Computed values

Within r²SCAN+U, AgVO4 (P-1, No. 2) is found to have a density of 5.35 g/cm3 and an energy relative to competing phases of 125 meV/atom.
Hg2CdTeSe2 (Cmc21, No. 36) was studied in r²SCAN+SOC (remark: The undoped crystal's own electrons and holes change the coefficient by 10 μV/K or more up to 10¹⁹ per cm³ at 300 K, up to 10²⁰ at 600 K and up to 10²⁰ at 900 K, and the second set's often at heavier doping and lower temperature too. Those values, of which some even have their sign reversed, hang on the gap, and on giving electrons and holes the same relaxation time. r2SCAN usually makes a gap too narrow. HSE06 gives these bands a gap of 0.29 eV), where its Seebeck coefficient S of the undoped material at 300 K equals -86 μV/K, its Seebeck coefficient S of the undoped material at 600 K equals -83 μV/K and its Seebeck coefficient S of the undoped material at 900 K equals -80 μV/K.
Within r²SCAN, Ni2PtCu3 (R-3m, No. 166) is found to have a Ni 3d orbital occupancy per atom of 8.8, a normalized first moment of the occupied Ni 3d projected density of states about EF of -1.85 eV, a Pt 5d orbital occupancy per atom of 9.2, a normalized first moment of the occupied Pt 5d projected density of states about EF of -3.61 eV, a Cu 3d orbital occupancy per atom of 9.8 and a normalized first moment of the occupied Cu 3d projected density of states about EF of -2.72 eV.
Within Boltzmann equation in r²SCAN, CaAs2O6 (P-31m, No. 162) (temperature: 300) is found to have an isotropic average of the lattice thermal conductivity tensor at 300 K (Boltzmann transport, r2SCAN meta-GGA) of 17.15 W m-1 K-1, a 300 K lattice thermal conductivity (LTC) in the lowest-κ direction from r2SCAN Boltzmann transport calculations of 7.80 W m-1 K-1, a max-to-min anisotropy ratio of the phonon thermal conductivity at 300 K from r²SCAN BTE calculations of 2.80, an average frequency-normalised phonon linewidth at 300 K (Boltzmann transport, r2SCAN) of 0.85 % and a proportion of κL due to wave-like phonon tunnelling at 300 K (Boltzmann equation, r2SCAN) of 1.91 %.
When GaNbO4 (C2) is measured, the volume is 12.59 Å³/atom (diffraction). Within GGA-PBEsol, GaNbO4 (F-43m, No. 216) is found to have a cell volume per atom of 25.0 A^3/atom.
Within r²SCAN+rVV10, an AgCdGaTe3(010) slab (Cc, No. 9) is found to have a surface ionization potential of 5.23 eV.
NbPt6In (P4/mmm, No. 123) was studied in r²SCAN, where its Vzz(Nb) equals 0.12 ×10²¹ V/m², its asymmetry parameter of the electric field gradient at Nb equals 0.00, its unsigned quadrupole coupling constant (QCC) of Nb equals 0.908 MHz, its highest NQR transition frequency for Nb equals 0.151 MHz, its Vzz(In) equals 2.70 ×10²¹ V/m² and its asymmetry parameter of the electric field gradient at In equals 0.00.
La4Rh2Au5 (P2/m, No. 10) was studied in r²SCAN (remark: metallic, and in good metals electrons carry most of the heat), where its B/G equals 3.04, its longitudinal sound velocity equals 2.95 km/s, its transverse wave speed cT equals 1.41 km/s, its mean sound velocity vm equals 1.59 km/s, its Debye temperature equals 163 K and its lower limit of lattice thermal conductivity equals 0.38 W m-1 K-1.
Within r²SCAN+rVV10, MoSi2 (110) on a VRh3 (111) substrate is found to have a work of separation of 5.02 J/m^2, a shortest film–substrate distance of 2.48 angstrom and a ΔΦ (MoSi2 relative to VRh3) of -0.95 eV.
AgAuS (P21/m, No. 11) was studied in r²SCAN+rVV10, where its cell volume per atom equals 21.9 A^3/atom.
Within r²SCAN, Zn2InGa3O8 (R-3m, No. 166) is found to have a lowest optical phonon frequency at Γ (imaginary shown as negative) of 105.7 1/cm, a mean electronic dielectric constant ε∞ of 3.966, a static refractive index n(0) averaged over directions of 1.992 and a ne − no of 0.034.
Within PET-OMat-S (machine-learned potential), FeIr2Rh2 (Cm, No. 8) (remark: not the ground state) is found to have a transverse acoustic velocity vT in polycrystalline form of 3.333 km/s and a ΘD (elastic) of 458.9 K.